Simulation summary

According to r2SCAN, orthorhombic GaRh3V12 (space group Pmmm) has a reflectivity at 450 nm of 61 %, a reflectivity at 550 nm of 68 %, a reflectivity at 633 nm of 69 % and a reflectivity at 650 nm of 68 %.
At the r2SCAN level, Na3AcO3 (space group Pm-3m) shows a r2SCAN Eg w/o SOC of 0.80 eV.
Experiment gives BaF2 (Fm-3m) a refractive index of 1.472 (powder, at 589 nm, grain immersion). At the WC level, hexagonal BaF2 shows a threshold energy for strong absorption (10 per micrometer) of 6.848 eV, a reflectance at 589 nm of 6.783 %, an optical constant n at 589 nm of 1.704, an extinction coefficient at 589 nm of 0.000, an optical constant n at 193 nm of 2.039 and an extinction coefficient at 193 nm of 0.012.
At the HISS level, sulfur replacing bromine (S_Br) in orthorhombic Br2CuLi4N (space group Immm) (1 of 10 replaced) (remark: doubtful: the cells may be in different spin or electronic states, so their differences needn't come from the stated change) shows a theoretical widest band gap in the vicinity of the Fermi level of 2.607 eV, a theoretical ε(lowest unoccupied) − ε(highest occupied) of 0.000 eV and a maximum local spin moment of 0.162 μ_B.
At the r2SCAN level, monoclinic Cs2N6O18Th (space group P2_1/c) shows an effective hole mass parallel to b of 38 m_e and a mh* (2° from c) of 47 m_e.
According to LDA, tetragonal ordered Ge0.125Si0.875 (space group I-42m) (under biaxial strain of +3% in the (001) plane) has an energy difference ΔE with respect to the unstrained lattice of 17.85 meV per atom and an average in-plane stress (tensile positive) of 4.560 GPa.
According to HSE06 + spin-orbit coupling, an In0.1875Al0.6875Ga0.125N/In0.0625Al0.625Ga0.3125N heterostructure, coherently strained to (10−10)-oriented GaN has a conduction band lineup (In0.0625Al0.625Ga0.3125N measured from In0.1875Al0.6875Ga0.125N) of 0.260 eV, a theoretical Eg(In0.1875Al0.6875Ga0.125N) of 3.73 eV and a theoretical Eg(In0.0625Al0.625Ga0.3125N) of 3.99 eV.
According to GW (G₀W₀@r2SCAN), tetragonal Os2Sn3 (space group P-4c2) has a theoretical energy band gap of 0.51 eV.